Computed values

## PtO2 (R-3m)
r2SCAN+rVV10 results
computed least direct gap: 2.28 eV
computed band gap with spin-orbit coupling: 1.82 eV
experiment: PtO2 (P-3m1): band gap = 1.8 eV (nanostructure, quoted from Jin et al.)

## V3Zn2N (P4132)
r2SCAN results
mean Bader charge (V): 0.96 e
mean Bader charge (Zn): -0.56 e
mean Bader charge (N): -1.75 e